Simulation summary

- Sc2SeN (No. 123): PBE mean atomic volume 16.2 Å³/atom
- CdGa2GeN4 (No. 82): r2SCANh mean atomic volume 12.1 Å³/atom
- BaCuAs (P63/mmc): r2SCAN+rVV10 mean atomic volume 24.7 Å³/atom
- TiMo (No. 221): r²SCAN mean atomic volume 15.7 Å³/atom
- Li5V2Mo3O10 (No. 1): r2SCAN+U+rVV10 mean atomic volume 9.6 Å³/atom
- PdPtBe2 (No. 4): r²SCAN mean atomic volume 11.7 Å³/atom
- PdNiSi (No. 189): PBE mean atomic volume 12.8 Å³/atom
- GdCo2In (Pmma): r²SCAN mean atomic volume 18.4 Å³/atom
- hexagonal zinc(II) sulfide, +2.4% uniaxial strain parallel to [0001]: PBEsol mean atomic volume 19.4 Å³/atom [expt.: unstrained ZnS (P63mc): volume 19.81 Å³/atom (diffraction)]
- NiTa2Se2S3 (No. 12): r2SCAN+rVV10 mean atomic volume 18.6 Å³/atom
- Sr2AlPaO6 (No. 87): r²SCAN mean atomic volume 13.3 Å³/atom
- NdYSnS (No. 109): r2SCAN+rVV10 mean atomic volume 27.0 Å³/atom
- CuS (cupric sulfide) (No. 205): PBE mean atomic volume 16.2 Å³/atom [expt.: CuS (P63/mmc): volume 17.01 Å³/atom (diffraction)]
- sphalerite zinc(II) selenide: LDA mean atomic volume 21.4 Å³/atom [expt.: volume 22.76 Å³/atom (diffraction)]
- LuBiSe (No. 129): r2SCAN+rVV10 mean atomic volume 25.7 Å³/atom
- AuO (No. 131): r²SCAN mean atomic volume 15.1 Å³/atom